Simulation summary

Q: What does r2SCAN meta-GGA give for Ba2EuAlO5 (P2_1)?
A: The electric field gradient V_zz at Al is -1.17 ×10²¹ V/m², the asymmetry parameter η of the Al EFG tensor is 0.50, the magnitude of the Al quadrupole coupling constant is 4.15 MHz and the Al NQR frequency ν_NQR (highest line) is 1.19 MHz.

Task: estimate the r2SCAN meta-GGA result for Ag2Sc2GeO6 (C2/m) (temperature: 300 K).
Answer: phonon thermal conductivity 13 W/m·K, isotopically pure κ_ph 13 W/m·K, lattice thermal conductivity including grain-boundary scattering (100 nm grains) 7.6 W/m·K, phonon thermal diffusivity 5.5 mm²/s, C_V 2.30 MJ/(m³ K) and heat-capacity-weighted anharmonic linewidth-to-frequency ratio in percent 2.5

Q: What does HSE12s give for tetragonal GeO2 (+1.5% shear deformation between [001] and [110])?
A: The theoretical minimum vertical band gap is 4.659 eV, the elastic strain energy is 1.088 meV per atom and the σ_shear is 2.559 GPa.
Measurements on unstrained GeO2 (rutile, P42/mnm) find a band gap of 4.68 eV (10 K, optical absorption).

Q: What does HSE06+SOC give for hole transport in SiAs2Te4 (R-3m)?
A: The thermopower at 600 K for a doping level of 1e+20 cm⁻³ is 159 uV/K and the thermopower at 600 K for a doping level of 1e+21 cm⁻³ is 65 uV/K.

Task: estimate the r²SCAN+SOC result for double perovskite Cs2AgAsCl6.
Answer: r2SCAN+SOC band gap 1.42 eV

Task: estimate the r2SCAN meta-GGA result for ZrTiSe (P4/nmm).
Answer: absorption cross section per unit volume of a small sphere in water from 400 to 700 nm 15 μm²/μm³ and absorption cross section per unit volume of a small sphere in water from 700 to 1350 nm 5.0 μm²/μm³

Q: What does r²SCAN+rVV10 give for C8H7Br3N2O3 (P-1)?
A: The ΔE_hull is 272 meV per atom, the E_coh is 4.65 eV/atom and the D_calc is 2.35 g/cm³.

Task: estimate the r2SCAN meta-GGA result for hexagonal Laves phase HfCr2.
Answer: average volume per atom 15.0 Å³ per atom